DFT results

tetragonal Ba2 La1 Pt1 (space group P4/nmm)
functional: r²SCAN
number of 5d electrons per platinum atom in filled states: 9.0
DOS-weighted average of E − EF over occupied Pt 5d states: -3.60 eV

tetragonal Pt2 Sc1 Sr1 Zr1 (space group I4̄m2)
functional: r²SCAN
position of the reflectivity dip: 670 nm
reflectance R(λ_dip): 41 %

orthorhombic Co1 O24 V5 Y6 (space group F222)
functional: r2SCAN+U
shear modulus: 51 GPa
elastic modulus: 137 GPa

rhombohedral Dy1 K1 S2 (space group R3̄m), electrons
functional: HSE
Seebeck coefficient α for a doping density of 1e+18/cm³ at 900 K: -677 μV K⁻¹
Seebeck coefficient α for a doping density of 1e+19/cm³ at 900 K: -479 μV K⁻¹
Seebeck coefficient α for a doping density of 1e+20/cm³ at 900 K: -284 μV K⁻¹
Seebeck coefficient α for a doping density of 1e+21/cm³ at 900 K: -116 μV K⁻¹

Sc6Ru5Rh (space group Immm)
functional: r²SCAN
first-neighbor distance r(Sc–Ru): 2.75 Å
first-neighbor distance r(Sc–Rh): 2.78 Å

monoclinic Cd1 Cu2 S1 Sn1 Te3 (space group Cm), point defect F(Te), Wyckoff position 4b at (0.13, 0.25, 0.76), most favourable chemical potential limit for the defect
functional: r2SCAN+rVV10 with HSE06 band edges
energy of defect formation with the Fermi level at the gap centre: 1.39 eV

orthorhombic Ag2 S1 Se3 Si1 Zn1 (space group Pmn2₁)
functional: r²SCAN
mean electronic dielectric constant ε∞: 6.564
mean long-wavelength refractive index: 2.562

tetragonal Ca1 La1 Ru2 Sn2 (space group P4mm)
functional: r²SCAN
density of states at the Fermi level with spin-orbit coupling: 0.59 per eV per atom

tetragonal Al1 Mn2 Ni1 (space group I4̄m2)
functional: r²SCAN
Al quadrupolar coupling constant CQ (absolute value): 0.220 MHz
highest zero-field quadrupole resonance frequency of the Al nuclei: 0.066 MHz

β-silicon carbide
functional: r²SCAN
effective longitudinal optical phonon frequency: 121 meV

tetragonal Fe1 La2 N1 Pd1 (space group P4/mmm)
functional: r²SCAN
ΔEf: -0.8 eV/atom

InVO₄ (011)/RuS₂ (100) interface
functional: r2SCAN+rVV10
separation work: 0.953 J m-2
shortest interatomic distance across the interface: 2.09 Å
interface dipole potential: 0.685 eV

rhombohedral Ga2 Se6 Zn3 (space group R3), evaluated at temperature T = 600 K
functional: r²SCAN
3rd-order/2nd-order force ratio in percent for thermal displacements with classical statistics: 28
% of heat-carrying phonon scattering from 4ph processes: 14
off-diagonal contribution to lattice thermal conductivity in percent: 6

tetragonal Cu1 Ni3 Se4 (space group P4̄m2)
functional: r²SCAN
ΔEf: -0.2 eV/atom

Zr3InC (space group Cmcm)
functional: r²SCAN
450 nm reflectance: 42 %
550 nm reflectance: 46 %
633 nm reflectance: 48 %
650 nm reflectance: 49 %

Zn5Se3STe (space group Cm), +1% biaxial strain in the (001) plane
functional: GW (G0W0@HSE06)
calculated energy gap: 2.6 eV

monoclinic Ca1 F5 Ti1 (space group C2/c), (001) face, a half-occupied layer of CaF termination above F
functional: r2SCAN+U
on-site magnetic moment μ of the outermost Ti atoms: 0.64 μ_B

Ca4CdF10 (space group R-3m)
functional: HSE
calculated smallest direct gap: 7.26 eV
calculated electronic band gap Eg with SOC included: 6.92 eV

WMoO6 (space group R3m)
functional: MS2
remark: doubtful
directional harmonic mean hole mass ⟨1/mh*⟩⁻¹: 1.702 m_0

zinc-blende ZnO
functional: r2SCAN+rVV10
net magnetization: 0.0 μB per atom
lab value: ZnO (P63mc): saturation moment per atom = 0.0045 μB (298 K, defect-induced magnetism, 480 nm thick film, maximum versus thickness; bulk is diamagnetic, SQUID magnetometry)

Sr3Ni7B2 (space group R-3m)
functional: r²SCAN
mean Bader basin volume V_Bader of Sr: 16.6 Å3
mean Bader basin volume V_Bader of Ni: 15.2 Å3
mean Bader basin volume V_Bader of B: 8.4 Å3

Mo3N2Cl11 (space group Pca21)
functional: r2SCAN+U+rVV10 shifted to the HSE06 gap
calculated absorption edge offset above Eg: 0.61 eV
direct absorption onset at α = 10 μm⁻¹: 2.65 eV
direct contribution to the absorption coefficient at 589 nm: 1.6 per μm
photovoltaic efficiency limit of a 0.5 μm film from direct optical transitions: 17.2 %

Sr2STe (space group P4/mmm), on the lattice of Ba2STe
functional: DD-RSH-CAM
calculated energy gap: 3.6 eV

orthorhombic Ba1 O3 V1 (space group C222₁)
functional: r2SCAN+U shifted to the HSE06 gap
calculated absorption edge offset above Eg: 0.28 eV
direct absorption onset at α = 10 μm⁻¹: 2.60 eV
direct contribution to the absorption coefficient at 589 nm: 0.00 per μm
photovoltaic efficiency limit of a 0.5 μm film from direct optical transitions: 13.0 %

hexagonal B4 V1 Zr1 (space group P6/mmm), point defect Hf(Zr), substituted fraction x = 1/4
functional: optB86b-vdW
near-Fermi-level density of states (DOS, window half-width ≈ 0.4 eV): 0.347 states/eV per atom

cubic Pr1 Tl1 (space group Pm3̄m)
functional: r²SCAN
450 nm reflectance: 60 %
550 nm reflectance: 62 %
633 nm reflectance: 61 %
650 nm reflectance: 61 %

orthorhombic B6 Fe5 (space group Cmmm)
functional: r²SCAN
largest atomic magnetic moment: 1.90 μ_B
net magnetization: 1.22 T
abs(P(EF)): 45 %
magnetic energy difference ΔE = E_other − EFM (lowest-energy other order): 7 meV per magnetic atom

tetragonal Mn2 O6 V1 (space group P4₂/mnm)
functional: r2SCAN+U
net magnetization: 0.8 μB per atom

orthorhombic B4 Gd1 Mo1 (space group Pbam)
functional: r²SCAN
B/G: 1.10
speed of sound (longitudinal): 7.92 km/s
sound velocity vT (shear mode): 5.08 km/s
mean acoustic wave velocity: 5.58 km/s
TD: 753 K
glass limit of κ_lat: 2.1 W/m-K

orthorhombic tantalum pentoxide (Ta₂O₅) (space group Cmmm), +1.5% [001]/[100] shear strain
functional: GGA-PBEsol
calculated Eg (direct): 2.696 eV
lab value: unstrained Ta2O5 (Amm2): band gap = 4.0 eV (powder, diffuse reflectance)

triclinic Cl6 Cs1 H1 Pd1 (space group P1̄)
functional: r2SCAN+rVV10
hole effective mass at 18° from the normal to the ac plane: 3.0 m_0
hole effective mass mh* at 17° from [001]: 7.0 m_0

trigonal As1 O6 Sb1 Sr1 (space group P312), +1.5% [11̄00]/[0001] shear strain
functional: GGA-PBEsol
strong-absorption edge at α = 10 × 10⁴ cm⁻¹: 4.160 eV
spectral reflectance at 589 nm: 11.19 %
n at 589 nm: 2.005
extinction coefficient at 589 nm: 0.000
n at 193 nm: 1.940
extinction coefficient at 193 nm: 0.229